| compound | symmetry | case | measured | method | result |
|---|---|---|---|---|---|
| Ba2CoNbO6 | Fm-3m | - | - | DFT-r2SCAN | heat of formation -2.7 eV/atom |
| Pd2CaAs2 | #139 | - | electron–phonon coupling constant 0.474 (by McMillan's formula, inverted McMillan formula from Tc and the Debye temperature) | linear response in PBEsol | EPC constant λ 0.57 |
| Zr2B2S | #194 | - | - | r²SCAN+rVV10 | heat of formation -1.3 eV/atom |
| VCs2OF5 | #107 | gap: HSE06, wavelength: 589, thickness: 500 | - | PBEsol with independent particles and HSE06's gap, at 589 nm | refractive index at 589 nm (for photon energies below the direct gap) 1.66; optical birefringence at λ = 589 nm (provided ħω is below the direct bandgap) 0.130 |